Simulation summary

Within r2SCAN, Cu₂Ni₅Ru in P6̄m2 (at p = 10 GPa) is found to have a volume per atom of 10.9 Å³/atom. Within SCAN, Nb₂Tl₂O₇ in I2₁2₁2₁ is found to have a volume per atom of 13.8 Å³/atom. Within r2SCAN, Fe3Al4Ge in P4/nmm is found to have a volume per atom of 12.5 Å³/atom. Within r2SCAN+U, ScNi₂AsO₆ in R3 is found to have a volume per atom of 10.1 Å³/atom. Al₅InSbAs₅ in P3m1 (at p = 1 GPa) was studied in r2SCAN, where its volume per atom equals 24.4 Å³/atom. Within r2SCAN, Al₂Pb₃F₁₂ in P2₁/c is found to have a volume per atom of 13.4 Å³/atom. In the lab, it shows a volume of 13.47 Å³/atom (293 K, diffraction). PdNi₂Li₃O₆ in C2/m was studied in r2SCAN+U, where its volume per atom equals 8.9 Å³/atom. Pt₆Ca₈SbBF₄₈ in R3̄ (without spin polarization) was studied in r2SCAN0, where its volume per atom equals 14.0 Å³/atom. tetragonal strontium carbide in I4/mmm was studied in r2SCANh, where its volume per atom equals 19.0 Å³/atom. As measured, it has a volume of 19.09 Å³/atom (diffraction). FeCrVSi in F4̄3m was studied in r2SCAN, where its volume per atom equals 11.3 Å³/atom. Within r2SCANh, CaAu2O4 in I41/a is found to have a volume per atom of 12.9 Å³/atom. In the lab, it shows a volume of 12.86 Å³/atom (diffraction). Within LDA, Ca4BiTe2Br in I4/mmm (at 1.5 GPa) is found to have a volume per atom of 28.7 Å³/atom.